DFT results

Formula; Space group; Case; observed; Theory; Remark; Result
TiAgAl2; P4/mmm; -; -; DFT (LDA); -; calculated band gap 0.00 eV
NaInO2; R-3m; -; band gap 3.9 eV (rhombohedral delafossite, powder, diffuse reflectance spectroscopy); DFT-r2SCAN; -; calculated band gap 2.69 eV
BiCsF4; Pnma; -; -; rev-vdW-DF2; -; "density 6.63 g/cm³; energy above competing phases 11 meV/atom"
β-hafnium nitride iodide; -; -; -; r2SCAN+D4; -; magnetic moment 0.00 μB per atom
germanium difluoride; Pnma; -; GeF2 (P212121): volume 16.73 Å³/atom (diffraction); r2SCAN+rVV10; -; volume 15.0 Å³ per atom
Co2Mg5O7; C2/m; double counting: following, kelvin: 600; -; PBEsol+DMFT at 600 K; -; "magnetic ions' share of the states at the poorer edge of the gap by DMFT, taken as 0 if there is no gap or a wide band sets it 88 %; mean lasting moment of the Co atoms by DMFT 2.9 μB"
Ga2AgTi; I-4m2; -; -; DFT-r2SCAN; without LO-TO splitting; highest zone-center phonon 243 cm⁻¹
HgZnI4; C2/c; -; -; DFT-r2SCAN; -; electron effective mass 0.33 electron masses
Lu2YB6; R-3m; -; -; PET-OMAD-S (machine-learned potential); -; "shear modulus (Hill average) 151.4 GPa; Young's modulus (Hill average) 364.7 GPa; highest zone-centre vibration of the computed cell 717.7 cm⁻¹; energy of mixing from YB2 and LuB2 in the P6/mmm structure 8.620 meV/atom; Poisson's ratio (Hill average) 0.204; longitudinal speed of sound in a polycrystal 6.993 km/s"
Mn4MgS8; R-3m; -; -; DFT-r2SCAN; -; formation energy -0.94 eV per atom
scheelite-type yttrium orthovanadate; -; -; -; DFT-r2SCAN; -; magnetic moment 0.00 μB per atom
Ru2CaGe2; I4/mmm; -; -; DFT-r2SCAN; -; magnetic moment 0.00 μB per atom
Ta3Zr3Si2B2; Pm; -; -; DFT-PBE; -; "density 9.57 g/cm³; energy above competing phases 132 meV/atom; cohesive energy 7.12 eV/atom; states at Fermi level 0.48 per eV per atom"
InSc2N3; P-3m1; -; -; DFT-HSE06; -; calculated smallest direct gap 3.380 eV
calcium hydride iodide; P4/nmm; -; -; DFT-r2SCAN; -; mobility with 10¹⁹ holes per cm³ at 300 K by AMSET 24 cm²/(V s)
α-MgH2; P42/mnm; +1% uniaxial strain along [110], other dimensions held; -; AM05; -; calculated smallest direct gap 4.320 eV